Q: What does r2SCAN give for triclinic FeRhPt4 (P-1, No. 2)?
A: The total magnetic moment per atom is 1.05 μB per atom.

Task: estimate the r2SCAN+U result for rhombohedral FeTi(BO3)2 (R-3, No. 148).
Answer: total magnetic moment per atom 0.60 μB per atom

Q: What does r2SCAN give for monoclinic Zr4CoBi (P21/m, No. 11)?
A: The total magnetic moment per atom is 0.00 μB per atom.

Task: estimate the r2SCAN result for orthorhombic RbSr2CdF8 (Pmmm, No. 47).
Answer: total magnetic moment per atom 0.00 μB per atom

Q: What does r2SCAN give for tetragonal AgNi2VSe4 (P-42m, No. 111)?
A: The total magnetic moment per atom is 0.00 μB per atom.

Task: estimate the HSE06+D3 result for cubic GdRh2 (Fd-3m, No. 227).
Answer: total magnetic moment per atom 2.32 μB per atom
Experimentally, it has a net moment of 2.33 μB/atom (roughly, by magnetic measurements).

Q: What does r2SCAN+U+rVV10 give for triclinic CoH10As4O16 (P-1, No. 2)?
A: The total magnetic moment per atom is 0.00 μB per atom.

Q: What does r2SCAN give for 6H-perovskite Ba3ZnIr2O9?
A: The total magnetic moment per atom is 0.00 μB per atom.